Simulation summary

Q: What does r2SCANh give for SnSi$_7$ (space group Cmm2, no. 35)?
A: The calculated energy gap is 0.70 eV.

Task: estimate the r²SCAN result for Sr$_5$Ag$_5$Zn$_2$ (space group C2/m, no. 12).
Answer: E$_f$ -0.24 eV atom⁻¹

Q: What does HSE give for a nitrogen antisite on the antimony site (NSb) in hexagonal antiperovskite Ba$_3$SbN (space group P6$_3$/mmc, no. 194)?
A: The acceptor level (0/-) above E$_v$ is 1.24 eV and the acceptor level (0/-) below E$_c$ is 0.20 eV.

Q: What does r2SCAN with HSE06's shift give for Hf-Si-O-N glass (cation ratio Hf:Si = 94:6, N/(N+O) = 0.4) (remark: a learned potential made the glass)?
A: The calculated Tauc gap is 3.455 eV and the refractive index at a wavelength of 633 nm is 2.369.

Q: What does HSE give for a (110)-oriented ZrW$_2$MoN$_2$ surface (space group P4mm, no. 99) (4.3 Å thick film) (remark: doubtful: it includes the strain energy of another functional's geometry)?
A: The surface formation energy is 1.87 J m-2.

Task: estimate the r²SCAN result for Li$_2$Ge (space group Cmcm, no. 63).
Answer: calculated energy gap 0.00 eV

Task: estimate the SevenNet-0 (machine-learned potential) result for TaNbV$_3$ (space group Cm, no. 8) (under an applied pressure of 9 GPa).
Answer: frequency of the lowest Γ-point optical mode (negative values denote imaginary frequencies) 93.20 cm^-1

Task: estimate the PET-OMat-S (machine-learned potential) result for CrFeIr$_2$ (space group I$\bar{4}$m2, no. 119).
Answer: G$_H$ 173.9 GPa, E$_{VRH}$ 421.3 GPa, second-order elastic constant C$_{11}$ 413.5 GPa, second-order elastic constant C$_{12}$ 196.5 GPa, second-order elastic constant C$_{13}$ 152.3 GPa and second-order elastic constant C$_{33}$ 371.8 GPa

Task: estimate the vdW-DF3-opt2 result for RbAuI$_3$ (space group C2/m, no. 12).
Answer: E$_f$ -0.66 eV atom⁻¹

Task: estimate the r2SCAN + spin-orbit coupling result for CaHg$_4$F$_{10}$ (space group I4/m, no. 87).
Answer: spin-splitting energy ΔE (VB) 0.00 meV, k-linear spin-splitting coefficient of the valence band 0.00 eV Å, spin-orbit-induced spin splitting in the conduction band 0.00 meV and k-linear conduction-band spin-splitting coefficient 0.00 eV Å

Q: What does r²SCAN give for NaRaSc(BO$_3$)$_2$ (space group R$\bar{3}$, no. 148)?
A: The distance to the convex hull is 0.0 meV atom⁻¹, the cohesive energy E$_c$ is 6.25 eV atom⁻¹, the ρ$_{calc}$ is 4.74 g/cc and the formation energy per atom including spin-orbit coupling is -2.979 eV atom⁻¹.

Task: estimate the r²SCAN result for Ca2Pt6GeP (space group Pmmn).
Answer: unscreened free-electron (Drude) plasma energy 3.52 eV, lowest principal unscreened plasma frequency 3.15 eV, lowest plasmon energy 11.59 eV, solar absorptivity of the opaque material 40 %, VLT (10 nm film) 26 % and spectral extent of optical hyperbolicity 0.00 eV

Q: What does r²SCAN give for Zr$_5$Ir$_2$ (space group C2/c, no. 15)?
A: The reflectance trough wavelength is 400 nm and the reflectivity at the dip is 44 %.

Task: estimate the r²SCAN result for CuV(PO$_4$)$_2$ (space group P2$_1$/m, no. 11) (T/K = 300).
Answer: lattice component of thermal conductivity (κ$_l$) 6.6 W/mK, isotopically pure lattice thermal conductivity 6.6 W/mK, lattice thermal conductivity at a crystallite size of 100 nm 4.3 W/mK, lattice component of thermal diffusivity 2.8 mm²/s, heat capacity at constant volume (C$_v$) 2.40 MJ/(m³ K) and heat-capacity-weighted anharmonic phonon linewidth as a percentage of frequency 1.7

Q: What does r²SCAN give for Ba$_2$Mg$_5$In$_3$ (space group Ibam, no. 72)?
A: The electronic density of states at the Fermi level N(E$_F$) is 0.56 per eV per atom.

Task: estimate the r²SCAN result for IrPd$_2$Al$_8$ (space group C2/m, no. 12).
Answer: real part of the dielectric function at 633 nm -0.69 and imaginary dielectric function ε$_2$(633 nm) 23

Task: estimate the r²SCAN result for CsHg$_2$F$_8$ (space group Immm, no. 71).
Answer: plasma energy ħω_p 1.43 eV, root-mean-square Fermi velocity 2.82 ×10⁵ m/s, electrical resistivity times electron MFP 67.3 ×10⁻¹⁶ Ω m², minimum plasma frequency 0.04 eV, largest principal plasma frequency 2.48 eV and electrical resistivity times electron mean free path (ρ·λ) for transport along the best axis 22.5 ×10⁻¹⁶ Ω m²

Task: estimate the r²SCAN result for Sc$_3$MgCo$_2$ (space group P4/mmm, no. 123).
Answer: elastic modulus c$_{11}$ 160 GPa, elastic modulus c$_{12}$ 29.6 GPa, elastic modulus c$_{13}$ 44.0 GPa, elastic modulus c$_{33}$ 101 GPa, elastic modulus c$_{44}$ 58.8 GPa and elastic modulus c$_{66}$ 42.5 GPa

Q: What does BLYP give for columbite NiNb$_2$O$_6$?
A: The E$_f$ is -2.38 eV atom⁻¹.

Q: What does r²SCAN give for Mg2RhAu6 (space group C2/m)?
A: The CIELAB lightness is 84, the CIE a* is -1, the b* is 5 and the CIELAB chroma C* is 5.

Q: What does r²SCAN give for lithium in an interstitial position (Li$_{\mathrm{i}}$) in K2NiF4-type Ba$_2$ZrO$_4$ (remark: may include the filling of a band)?
A: The Li binding energy (one added atom) is -1.89 eV and the insertion voltage for a single Li atom is -1.89 V.

Q: What does r2SCAN+rVV10 give for C$_{24}$H$_{24}$MnN$_2$O$_8$ (space group P$\bar{1}$, no. 2)?
A: The μ_Mn is 4.24 μ_B.

Task: estimate the HSE result for InSb$_3$(PO$_4$)$_6$ (space group Pc, no. 7).
Answer: calculated smallest direct band-gap energy E$_g$,dir 4.93 eV, calculated fundamental gap including spin–orbit effects 4.94 eV, ρ$_{calc}$ 3.99 g/cc and decomposition energy (negative if stable) -9 meV atom⁻¹

Q: What does r2SCAN+rVV10 give for PbSnPoSe (space group R3m, no. 160)?
A: The principal component of the electric field gradient at the lead site is -0.92 ×10²¹ V/m², the lead electric field gradient (EFG) asymmetry parameter is 0.00, the principal component of the electric field gradient at the tin site is -0.65 ×10²¹ V/m², the tin electric field gradient (EFG) asymmetry parameter is 0.00, the principal component of the electric field gradient at the polonium site is 11.6 ×10²¹ V/m² and the polonium electric field gradient (EFG) asymmetry parameter is 0.00.

Task: estimate the GGA-PBEsol result for L10 CoPt (space group P4/mmm, no. 123) (-2% axial strain in the [001] direction).
Answer: cell volume per atom 12.9 Å^3/atom
In experiments on unstrained CoPt (P4/mmm), the volume is 13.34 Å³/atom (diffraction).

Task: estimate the r2SCAN + spin-orbit coupling result for hole transport in anti-Ruddlesden–Popper Ca$_4$As$_2$O (space group I4/mmm, no. 139).
Answer: maximum PF/τ at room temperature 5.6 ×10¹⁰ W/(m K² s), maximum PF/τ at 600 K 19 ×10¹⁰ W/(m K² s) and maximum PF/τ at 900 K 34 ×10¹⁰ W/(m K² s)

Q: What does r2SCAN+rVV10 give for Ba$_8$Rh$_3$Se (space group R$\bar{3}$m, no. 166)?
A: The number of interstitial electrons per formula unit is 0.31.

Q: What does r2SCAN+rVV10 give for Sr5Si2As6 (space group Pbam)?
A: The electronic density of states at the Fermi level N(E$_F$) is 0.018 per eV per atom.

Task: estimate the r2SCAN+rVV10 result for Sn(100) on top of polar orthorhombic hafnia-structured HfO$_2$(210).
Answer: interfacial distance 2.20 Å

Task: estimate the r²SCAN result for La$_2$Ni$_3$PdGe$_4$ (space group P$\bar{4}$m2, no. 115).
Answer: Im ε$_{inter}$ at ħω = 0.5 eV 72, Im ε$_{inter}$ at ħω = 0.75 eV 39, Im ε$_{inter}$ at ħω = 1 eV 27, Im ε$_{inter}$ at ħω = 1.25 eV 22, Im ε$_{inter}$ at ħω = 1.5 eV 15 and Im ε$_{inter}$ at ħω = 2 eV 14

Q: What does r2SCAN shifted to the HSE06 gap give for Gd$_2$Mo$_4$O$_{15}$ (space group P$\bar{1}$, no. 2)?
A: The energy at which direct absorption first reaches 1 per micrometre is 3.89 eV, the calculated blueshift of the absorption onset from the bandgap is 0.07 eV, the energy at which direct absorption first reaches 10 per micrometre is 4.79 eV, the absorption coefficient at 589 nm from direct transitions is 0.00 per μm and the ideal solar cell efficiency for a 0.5 μm thick absorber with direct absorption only is 0.1 %.

Task: estimate the HSE result for Hg$_3$CrSe$_2$F$_6$ (space group P$\bar{3}$m1, no. 164).
Answer: calculated smallest direct band-gap energy E$_g$,dir 3.01 eV and calculated fundamental gap including spin–orbit effects 2.95 eV